{"formula": "YSF", "sg": "P-6m2", "xc": "PET-MAD-S 1.6 (machine-learned potential)", "volume [Å3/atom]": 17, "measured": "YSF (P63/mmc): volume = 19.75 Å³/atom (diffraction)"}
{"formula": "TaV2S6", "sg": "P-1", "xc": "r2SCAN+rVV10", "volume [Å3/atom]": 19}